orthorhombic F3 K2 O4 S1 Sb1 [P212121] by r2SCAN → principal EFG component Vzz at the Sb site -32.5 ×10²¹ V/m², (Vxx − Vyy)/Vzz at the Sb site 0.10, magnitude of the Sb quadrupole coupling constant 427 MHz, highest-frequency Sb NQR line 128 MHz, principal EFG component Vzz at the S site -2.20 ×10²¹ V/m², (Vxx − Vyy)/Vzz at the S site 0.96
trigonal Ba6 O14 Ru3 [P3] by r2SCAN → formation energy -2.1 eV/atom
smirnite (Bi2O2(TeO3)), native oxygen interstitial by HSE06 (remark: further charges may be stable) → (0/2-) defect level above the top of the valence band 2.02 eV, (0/2-) defect level below the bottom of the conduction band 1.12 eV
monoclinic C34H16 [P21/c], (001) in-plane biaxial strain of -2.25% by HSE06+D3 → calculated lowest direct bandgap 2.068 eV, directionally averaged hole effective mass (harmonic mean) 2.732 m_0
Ba2ZrTiS6 [R-3m], electrons by HSE06 + spin-orbit coupling → maximum S²σ/τ at 600 K 12 ×10¹⁰ W/(m K² s), maximum S²σ/τ at 900 K 20 ×10¹⁰ W/(m K² s)
rocksalt InN by PBEsol → volume per atom 13 Å3/atom [experiment: InN (P63mc): volume = 15.39 Å³/atom (diffraction)]
NaInW2O8 [P2/c] by r2SCAN → electron effective mass along [010] 3.4 m_0, effective mass of electrons along the crystallographic c axis 4.9 m_0
antiperovskite La3InO [Pm-3m], P = 1 GPa by PBEsol → frequency of the lowest Γ-point optical mode (negative values denote imaginary frequencies) 90.49 cm^-1
monoclinic Se1 Te1 V1 [C2/m] by r2SCAN+rVV10 → principal EFG component Vzz at the V site 3.79 ×10²¹ V/m², (Vxx − Vyy)/Vzz at the V site 0.70, magnitude of the V quadrupole coupling constant 4.77 MHz, highest-frequency V NQR line 0.968 MHz, principal EFG component Vzz at the Te site 34.4 ×10²¹ V/m², (Vxx − Vyy)/Vzz at the Te site 0.32
LaScIn [P4/nmm] by r2SCAN → magnetization 0.14 T, electron spin polarisation at εF 79 %
Fe2Pd3Ni3 [Pmmm], -3% biaxial strain in the (001) plane by PBEsol → longest Fe bond length in the first coordination shell 2.674 Å, relative change in the (001) interplanar spacing 3.542 %
tetragonal Mn1 Ru3 V2 [P4/mmm] by r2SCAN (remark: not the ground state) → density of states N(E) averaged over approximately EF ± 0.2 eV 0.537 states/eV per atom, spin polarization near the Fermi level 47.57 %, highest spin magnetic moment among all atomic sites 3.845 μB
orthorhombic F11 La1 Zr2 [Ibam] by HSE06 → high-frequency dielectric constant 2.23, n 1.49, birefringence magnitude 0.029, below-bandgap Fresnel reflectance 0.039, clamped-ion polarisability 15.3 Å³ per formula unit
orthorhombic Mo3 Nb2 Ti3 [Immm] by r2SCAN → formation energy 0.0 eV/atom
trigonal Ac6 Li1 S14 Si2 [P3] by HSE06 → calculated energy band gap 0.0 eV
triclinic C10H10N6 [P-1] by r2SCAN+rVV10 → hull distance 292 meV atom⁻¹, energy of cohesion 4.88 eV/atom, calculated density 1.45 g cm⁻³
monoclinic Bi2 Ga2 In3 [C2/m] by r2SCAN+rVV10 → unscreened plasma frequency 5.43 eV, square root of the mean-square Fermi velocity 8.61 ×10⁵ m/s, interconnect figure of merit ρλ 15.3 ×10⁻¹⁶ Ω m², minimum plasma frequency 4.85 eV, maximum plasma energy ħω_p 6.10 eV, product of resistivity and electron mean free path along the most favourable axis 12.8 ×10⁻¹⁶ Ω m²
TbPdSb2 [P4/nmm] by r2SCAN → Tb 5d partial density of states at the Fermi level per eV per Tb atom 0.58, Pd 4d partial density of states at the Fermi level per eV per Pd atom 0.43, Sb 5s partial density of states at the Fermi level per eV per Sb atom 0.033, Sb 5p partial density of states at the Fermi level per eV per Sb atom 0.51
cubic Co8 Hf1 Mn3 Si4 [Pm-3m] by r2SCAN → net magnetic moment μ 1.1 μB/atom
Cs2(OH)Br [P21/m] by r2SCAN+rVV10 → hull distance 22 meV atom⁻¹, energy of cohesion 3.33 eV/atom, calculated density 4.06 g cm⁻³
LiTcO4·3H2O [P63mc] by r2SCAN+rVV10 (remark: without LO-TO splitting) → highest Γ-point phonon frequency 3618 cm^-1
orthorhombic Bi2 Cu1 S5 Sc1 [Cmc21], electron transport by HSE06 + spin-orbit coupling → peak τ-scaled power factor σS²/τ at 300 K under the constraint abs(S) ≥ 100 μV K⁻¹ 8.1 ×10¹⁰ W/(m K² s)
orthorhombic Cs1 S4 Si1 Tm1 [P212121], (001) slab, outermost layer Cs, subsurface S by r2SCAN+rVV10 → isotropic part of the surface stress tensor (positive for tension) 0.1 N/m
KNO3 (11-20) (R3m) with a Fe2B (101) (I4/mcm) overlayer by r2SCAN+rVV10 (remark: this method failed a lab check: work of separation) → interface separation energy 2.04 J m⁻²
tetragonal Co3 Hf2 Sc1 [P4/mmm] by r2SCAN → DOS at EF with SOC 0.36 per eV per atom, E_coh (SOC) 5.40 eV/atom
tetragonal Fe5 Ir4 Ni1 [P4/mmm] by r2SCAN → Fe-site μ_spin magnitude (incl. SOC) 3.25 μB
Li3SbSe3 [R3c] by r2SCAN → density-of-states mass of conduction electrons 1.5 m_0, effective density of states at the conduction band edge at 300 K 4.6e+19 cm⁻³, energy separation between the two lowest conduction bands 0.16 eV, effective hole mass 1.5 m_0, hole density-of-states effective mass 5.1 m_0, effective valence band density of states (300 K) 2.9e+20 cm⁻³
monoclinic As1 Cs2 Te3 [P21/c] by r2SCAN + spin-orbit coupling → r2SCAN-calculated gap including spin-orbit effects 0.99 eV
tetragonal Ga2 Y1 Zn2 [I4/mmm] by MACE-MPA-0 (machine-learned potential) → frequency of the lowest Γ-point optical mode (negative values denote imaginary frequencies) 63.94 cm^-1
hexagonal LiMnO4·3H2O [P63mc] by r2SCAN+rVV10 and r2SCAN → highest transverse thin-film piezoelectric coefficient e31,f 0.08 C/m², energy harvesting figure of merit in the optimum orientation 0.11 GPa
monoclinic As1 Cs3 S11 Ta2 [P21/c] by HSE06 → calculated energy band gap 2.8 eV
tetragonal Ba2 O5 V2 [P4/mmm] by r2SCAN+U → wavelength of the dip in R(λ) 690 nm, reflectance at the dip minimum 12 %